Calculated properties

At the DFT (LDA) level, ZrPtSSe3 (P3m1) shows a formation energy of -1.0 eV per atom.
According to r2SCAN+rVV10, SrCaS2 (P4/nmm) has an electron mass (in the ab plane) of 0.40 m_e and an electron mass (along c) of 0.47 m_e.
At the DFT-HSE06 level, HgCd4Te5 (I-4) shows a calculated least direct gap of 1.24 eV. When HgCd4Te5 (alloy, F-43m) is measured, the band gap is 1.05 eV (300 K, optical transmission).
According to r2SCAN with HSE06 band edges, a titanium self-interstitial in ordered Hf0.75Ti0.25O2 (P-1) (Δμ at the growth limit of lowest defect ΔHf) (remark: further charges may be stable) has a formation energy with Fermi level at valence band top (charge +4) of -9.44 eV, a formation energy with Fermi level at valence band top (charge +3) of -7.41 eV and a formation energy with Fermi level at valence band top (charge +2) of -4.42 eV.
According to DFT-HSE06, Rh3PtAl4 (Pmmm) (pressure: 3 GPa) has a calculated band gap of 0.0 eV.
At the DFT-r2SCAN level, Sc2GaSi (Amm2) shows a nearest neighbours (Ga–Si) of 2.48 Å, a nearest neighbours (Sc–Si) of 2.81 Å and a nearest neighbours (Sc–Ga) of 2.82 Å.
At the DFT-r2SCAN level, Y3Ag2Ga (P4/mmm) shows a reflectance (450 nm) of 40 %, a reflectance (550 nm) of 53 %, a reflectance (633 nm) of 57 % and a reflectance (650 nm) of 57 %.
According to HSE06 with spin–orbit coupling, p-type transport in In2Sn2O7 (Fd-3m) has a Seebeck coefficient at 600 K (doping 1e+18 per cm³) of 746 μV/K, a Seebeck coefficient at 600 K (doping 1e+19 per cm³) of 548 μV/K, a Seebeck coefficient at 600 K (doping 1e+20 per cm³) of 351 μV/K and a Seebeck coefficient at 600 K (doping 1e+21 per cm³) of 164 μV/K.